{"formula": "NaAlSe2", "sg": "P-3m1", "xc": "r²SCAN", "hole mass (harmonic mean over directions) [m_e]": 0.558, "shear modulus (Hill average) [GPa]": 32.65, "Young's modulus (Hill average) [GPa]": 81.20, "elastic constant C11 [GPa]": 118.1, "elastic constant C12 [GPa]": 38.55}
{"formula": "tetragonal CaPt2Zr", "sg": "P4/mmm", "xc": "GGA-PBEsol", "formation energy [eV/atom]": -0.95}
{"formula": "triclinic MgO8P2SrV", "sg": "P-1", "xc": "r2SCAN+U", "formation energy [eV/atom]": -2.88}
{"formula": "tetragonal Ba(PF6)2 (barium hexafluorophosphate)", "sg": "P-4m2", "xc": "r2SCAN+rVV10", "elastic constant (C11) [GPa]": 21.1, "elastic constant (C12) [GPa]": 20.7, "elastic constant (C13) [GPa]": 16.4, "elastic constant (C33) [GPa]": 18.1, "elastic constant (C44) [GPa]": 5.5, "elastic constant (C66) [GPa]": 7.6}
{"formula": "Cs(100)/RbNdO2(0001) interface", "xc": "r2SCAN+rVV10", "shortest distance across [Å]": 2.87, "interface dipole [eV]": 3.53}
{"formula": "rhombohedral SbScSe3", "sg": "R3m", "case": "Sb interstitial (Sb_i), in the growth that favours it most", "xc": "r2SCAN+rVV10 with HSE06 band edges", "remark": "further charges may be stable", "formation energy with Fermi level at valence band top (charge -1) [eV]": 2.95, "formation energy with Fermi level at valence band top (charge -2) [eV]": 3.70, "formation energy with Fermi level at valence band top (charge -3) [eV]": 5.31}
{"formula": "cubic AgAuCuMg", "sg": "F-43m", "xc": "r²SCAN", "elastic constant (C11) [GPa]": 113, "elastic constant (C12) [GPa]": 107, "elastic constant (C44) [GPa]": 63.1}
{"formula": "reidite (ZrSiO4)", "sg": "I41/a", "case": "at 15 GPa", "xc": "PET-MAD-S 1.6 (machine-learned potential)", "volume [Å³/atom]": 9.3, "observed": "ZrSiO4 (I41/a) at ambient pressure: volume = 9.81 Å³/atom (diffraction)"}
{"formula": "orthorhombic Br4Cu2LiTl", "sg": "I222", "xc": "PET-OMAD-S (machine-learned potential)", "formation energy [eV/atom]": -0.77}
{"formula": "tetragonal AlMoV4", "sg": "P4/mmm", "xc": "r²SCAN", "states at the Fermi level [per eV per atom]": 0.50}
{"formula": "monoclinic CdSe2Zn (010)", "sg": "Cm", "case": "CdSe2Zn termination above CdSe2Zn, from the bulk band edges", "xc": "r2SCAN+rVV10", "surface electron affinity [eV]": 4.55}
{"formula": "rhombohedral B2BaMnO6", "sg": "R-3", "xc": "r2SCAN+U shifted to the HSE06 gap", "refractive index at long wavelengths": 2.00, "electronic permittivity": 4.01, "refractive index at 589 nm": 2.10, "birefringence at long wavelengths": 0.192, "birefringence at 589 nm": 0.239, "Abbe number": 13}
{"formula": "cubic InTa3", "sg": "Pm-3n", "case": "neutral Ta-on-In antisite defect (Ta_In), 32-atom cell", "xc": "GGA-PBEsol", "density of states within about 0.4 eV of the Fermi level [states/eV per atom]": 1.082}
{"formula": "tetragonal Cs3F5Pd", "sg": "P4/mbm", "xc": "r²SCAN", "nearest neighbours (Pd–F) [Å]": 1.97, "nearest neighbours (Cs–F) [Å]": 2.90}
{"formula": "monoclinic Cu2MnSe2SnTe2", "sg": "C2", "case": "at 300 K", "xc": "r2SCAN+rVV10", "median free path (heat carriers) [nm]": 98, "median speed (heat carriers) [km/s]": 1.9, "median lifetime (heat carriers) [ps]": 45}
{"formula": "monoclinic Ir3Se2Te4", "sg": "C2/m", "xc": "r²SCAN", "formation energy [eV/atom]": -0.37}